## SrCaZnSbP (space group #36), electrons
r2SCAN+SOC results
remark: The undoped crystal's own electrons and holes change the coefficient by 10 μV/K or more up to 10¹⁹ per cm³ at 600 K and up to 10¹⁹ at 900 K, and the second set's often at heavier doping and lower temperature too. Those values, of which some even have their sign reversed, hang on the gap, and on giving electrons and holes the same relaxation time. r2SCAN usually makes a gap too narrow. HSE06 gives these bands a gap of 0.61 eV
thermopower at 900 K for a doping level of 1e+18 cm⁻³: 86 μV/K
thermopower at 900 K for a doping level of 1e+19 cm⁻³: -84 μV/K
thermopower at 900 K for a doping level of 1e+20 cm⁻³: -209 μV/K
thermopower at 900 K for a doping level of 1e+21 cm⁻³: -63 μV/K

## AgVP2S6 (space group #13), neutral Ag vacancy, Ag-rich
r2SCAN+rVV10 results
unrelaxed defect formation energy: 1.24 eV

## RbUSe2F (space group P21/m)
r2SCAN+rVV10 results
E_hull: 0.0 meV per atom
cohesive energy per atom: 4.83 eV per atom
density: 5.67 g/cm3
E_form (SOC): -2.215 eV per atom

## Sn5(BF4)F9 (space group #14), O substitutional on F, site 4e at 0.36 0.64 0.61, in the growth that favours it most
r2SCAN+rVV10 with HSE06 band edges results
energy of formation for net charge +1 with the electron chemical potential at the VBM: -1.10 eV
energy of formation for net charge 0 with the electron chemical potential at the VBM: 1.41 eV
energy of formation for net charge -1 with the electron chemical potential at the VBM: 2.65 eV

## Be2SiO4 (space group #7)
r2SCAN meta-GGA results
bulk modulus B: 144 GPa
measured: Be2SiO4 (R-3): bulk modulus 201 GPa (high-pressure X-ray diffraction)

## Ba5I2O12 (space group Pnma)
r2SCAN meta-GGA results
electron effective mass m_e* along the b direction: 0.65 mₑ
electron mass parallel to the a-axis: 0.90 mₑ
electron effective mass along the c axis: 0.94 mₑ

## Ni2Fe2Co2Pd (space group #6), Pm order with 46% unlike pairs
WC results
density of states N(E) averaged over approximately E_F ± 0.4 eV: 1.124 states/eV per atom
spin polarisation of the electronic states near the Fermi level: -59.90 %
highest spin moment of any atom: 2.608 μ_B

## TlLuSe2 (space group #166)
r2SCAN+rVV10 results
remark: without LO-TO splitting
top zone-centre optical mode: 172 cm^-1